First-principles data

| formula | symmetry | case | measured | functional | remark | result |
|---|---|---|---|---|---|---|
| Ti2TaBi | P4/mmm | - | - | r²SCAN | - | S_298.15 137.96 J/(mol K) |
| Mg7Al | Fm-3m | - | - | r²SCAN | - | energy above the ground-state hull 36 meV atom⁻¹; cohesion energy 1.92 eV atom⁻¹; DOS at E_F 0.39 per eV per atom; bare electronic specific heat coefficient γ 7.36 mJ/(mol K²); density ρ 1.89 g/cm³ |
| LaRu2P2 | I4/mmm | - | Sommerfeld coefficient 11.5 mJ/(mol K²) (by heat capacity, on single crystals) | r²SCAN | - | energy above the ground-state hull 0.0 meV atom⁻¹; cohesion energy 5.81 eV atom⁻¹; DOS at E_F 0.54 per eV per atom; bare electronic specific heat coefficient γ 6.35 mJ/(mol K²); density ρ 7.53 g/cm³ |
| FeRh2Ir8 | C2/m | - | - | r²SCAN | - | energy above the ground-state hull 19 meV atom⁻¹; cohesion energy 6.64 eV atom⁻¹; DOS at E_F 0.95 per eV per atom; bare electronic specific heat coefficient γ 24.8 mJ/(mol K²); density ρ 19.47 g/cm³; ΔH_f (incl. SOC) -0.051 eV atom⁻¹ |
| NbSnS3Se | P3m1 | - | - | PBEsol+DMFT | - | electronic specific heat coefficient 7.362 mJ/(mol K²) |
| La2Rh2Sb | P4/mbm | - | - | r²SCAN | - | energy above the ground-state hull 128 meV atom⁻¹; cohesion energy 5.18 eV atom⁻¹; DOS at E_F 0.65 per eV per atom; bare electronic specific heat coefficient γ 7.60 mJ/(mol K²); density ρ 8.65 g/cm³; ΔH_f (incl. SOC) -0.922 eV atom⁻¹ |
| Pd4CuZn5 | P4/mmm | - | - | r²SCAN | - | energy above the ground-state hull 10 meV atom⁻¹; cohesion energy 3.25 eV atom⁻¹; DOS at E_F 0.23 per eV per atom; bare electronic specific heat coefficient γ 5.5 mJ/(mol K²); density ρ 9.94 g/cm³ |
| GdYZr2Sb2 | I4mm | - | - | r²SCAN+rVV10 | - | energy above the ground-state hull 8 meV atom⁻¹; cohesion energy 5.31 eV atom⁻¹; DOS at E_F 0.67 per eV per atom; bare electronic specific heat coefficient γ 9.42 mJ/(mol K²); density ρ 7.34 g/cm³; ΔH_f (incl. SOC) -0.951 eV atom⁻¹ |
| NiPdS4 | C2/c | - | - | r²SCAN+rVV10 | - | energy above the ground-state hull 138 meV atom⁻¹; cohesion energy 3.87 eV atom⁻¹; DOS at E_F 0.07 per eV per atom; bare electronic specific heat coefficient γ 0.96 mJ/(mol K²); density ρ 4.44 g/cm³ |
| GaAl2P3 | C222 | - | - | r²SCAN | - | min. optical phonon freq. at Γ (imag. as negative) 114.9 cm⁻¹; average linear thermal expansion coefficient at 300 K 3.849 10⁻⁶/K; average Grüneisen parameter at 300 K 0.614; heat capacity at 300 K under constant pressure 125.34 J/(mol K); S_298.15 131.16 J/(mol K) |
| CoPt2Ni5 | Cmmm | on the lattice of CoFe2Ni5 | - | PBEsol+DMFT | - | electronic specific heat coefficient 74.680 mJ/(mol K²) |
| BaCaNi | P21/m | - | - | PBEsol+DMFT | - | electronic specific heat coefficient 3.891 mJ/(mol K²) |
| D022 VAl3 | - | - | - | PBEsol+DMFT | - | electronic specific heat coefficient 3.168 mJ/(mol K²) |
| Cr2Ir | Fd-3m | - | - | PBEsol+DMFT | - | electronic specific heat coefficient 6.600 mJ/(mol K²) |
| Ir2CuAl | P4/mmm | - | - | PBEsol+DMFT | - | electronic specific heat coefficient 9.584 mJ/(mol K²) |
| Ni2Rh | C2/c | - | - | r²SCAN | - | energy above the ground-state hull 4 meV atom⁻¹; cohesion energy 4.91 eV atom⁻¹; DOS at E_F 0.86 per eV per atom; bare electronic specific heat coefficient γ 6.06 mJ/(mol K²); density ρ 10.31 g/cm³ |
| amorphous Ni55N20Al14B11 | - | - | - | r²SCAN | a learned potential made the glass | electronic density of states at the Fermi energy 0.56 per eV per atom; unrenormalised electronic heat capacity coefficient 1.6 ×10⁻⁴ k_B/K per atom |
| TiVN | P4/nmm | - | - | PBEsol+DMFT | - | electronic specific heat coefficient 5.025 mJ/(mol K²) |
| CoRh2 | P63/mmc | - | - | r²SCAN+DMFT at 600 K with a fixed double counting | - | magnetic-ion share of the DMFT DOS at the gap edge where that share is smaller (0 if gapless or if a wide band sets the gap) 0.00 %; electronic heat capacity coefficient by DMFT 26.4 mJ/(mol K²) |
| Nb12IrAu3 | Pmmm | - | - | r²SCAN | - | energy above the ground-state hull 5 meV atom⁻¹; cohesion energy 6.13 eV atom⁻¹; DOS at E_F 1.24 per eV per atom; bare electronic specific heat coefficient γ 46.9 mJ/(mol K²); density ρ 11.21 g/cm³; ΔH_f (incl. SOC) -0.246 eV atom⁻¹ |
| Nb2RhAu2 | Immm | - | - | PBEsol+DMFT | - | electronic specific heat coefficient 8.630 mJ/(mol K²) |
| BiCoO(AsO4) | P-1 | - | - | r²SCAN+U | - | isochoric heat capacity C_V at T = 50 K 31.2 J/(mol K); isochoric heat capacity C_V at T = 100 K 72.0 J/(mol K); isochoric heat capacity C_V at T = 200 K 124.8 J/(mol K); isochoric heat capacity C_V at T = 298 K 152.8 J/(mol K); isochoric heat capacity C_V at T = 600 K 184.0 J/(mol K); isochoric heat capacity C_V at T = 1000 K 193.6 J/(mol K) |
| SnGeTe2 | R3m | - | - | r²SCAN+rVV10 | - | lattice vibrational entropy at 50 K 39.2 J/(mol K); lattice vibrational entropy at 100 K 88.0 J/(mol K); lattice vibrational entropy at 200 K 150.4 J/(mol K); lattice vibrational entropy at 298 K 189.2 J/(mol K); lattice vibrational entropy at 600 K 258.0 J/(mol K); lattice vibrational entropy at 1000 K 308.8 J/(mol K) |
| ScCrFe | C2/m | - | - | r²SCAN | - | energy above the ground-state hull 126 meV atom⁻¹; cohesion energy 4.02 eV atom⁻¹; DOS at E_F 0.66 per eV per atom; bare electronic specific heat coefficient γ 4.71 mJ/(mol K²); density ρ 5.35 g/cm³ |
| PdP2 | C2/c | - | - | r²SCAN | - | lattice vibrational entropy at 50 K 4.2 J/(mol K); lattice vibrational entropy at 100 K 17.1 J/(mol K); lattice vibrational entropy at 200 K 45.3 J/(mol K); lattice vibrational entropy at 298 K 68.7 J/(mol K); lattice vibrational entropy at 600 K 116.4 J/(mol K); lattice vibrational entropy at 1000 K 153.3 J/(mol K) |
| K3Li2CdF9 | P-3m1 | - | - | r²SCAN | - | energy above the ground-state hull 43 meV atom⁻¹; cohesion energy 3.50 eV atom⁻¹; DOS at E_F 0.57 per eV per atom; bare electronic specific heat coefficient γ 20.2 mJ/(mol K²); density ρ 3.41 g/cm³ |
| Nb2MoAu | P4/mmm | - | - | r²SCAN | - | energy above the ground-state hull 75 meV atom⁻¹; cohesion energy 5.57 eV atom⁻¹; DOS at E_F 0.88 per eV per atom; bare electronic specific heat coefficient γ 8.32 mJ/(mol K²); density ρ 11.53 g/cm³; ΔH_f (incl. SOC) -0.116 eV atom⁻¹ |
| AuGa | Pnma | - | - | r²SCAN | - | energy above the ground-state hull 0.0 meV atom⁻¹; cohesion energy 3.35 eV atom⁻¹; DOS at E_F 0.24 per eV per atom; bare electronic specific heat coefficient γ 1.14 mJ/(mol K²); density ρ 12.48 g/cm³; ΔH_f (incl. SOC) -0.237 eV atom⁻¹ |
| CaYGa2 | Amm2 | - | - | r²SCAN | - | energy above the ground-state hull 23 meV atom⁻¹; cohesion energy 3.60 eV atom⁻¹; DOS at E_F 0.42 per eV per atom; bare electronic specific heat coefficient γ 3.96 mJ/(mol K²); density ρ 4.48 g/cm³ |
| ZrTaIr2 | Pmma | - | - | r²SCAN | - | energy above the ground-state hull 84 meV atom⁻¹; cohesion energy 7.72 eV atom⁻¹; DOS at E_F 0.61 per eV per atom; bare electronic specific heat coefficient γ 5.80 mJ/(mol K²); density ρ 16.05 g/cm³; ΔH_f (incl. SOC) -0.744 eV atom⁻¹ |
| amorphous Co67B12Fe11Y10 | - | - | - | r²SCAN | a learned potential made the glass | S_vib at T = 300 K 3.46 k_B per atom; vibrational zero-point energy 41.2 meV atom⁻¹ |
| ZnBeTe2 | P-4m2 | - | - | r²SCAN+rVV10 | - | isochoric heat capacity C_V at T = 50 K 32.4 J/(mol K); isochoric heat capacity C_V at T = 100 K 58.8 J/(mol K); isochoric heat capacity C_V at T = 200 K 81.6 J/(mol K); isochoric heat capacity C_V at T = 298 K 90.0 J/(mol K); isochoric heat capacity C_V at T = 600 K 97.2 J/(mol K); isochoric heat capacity C_V at T = 1000 K 98.8 J/(mol K) |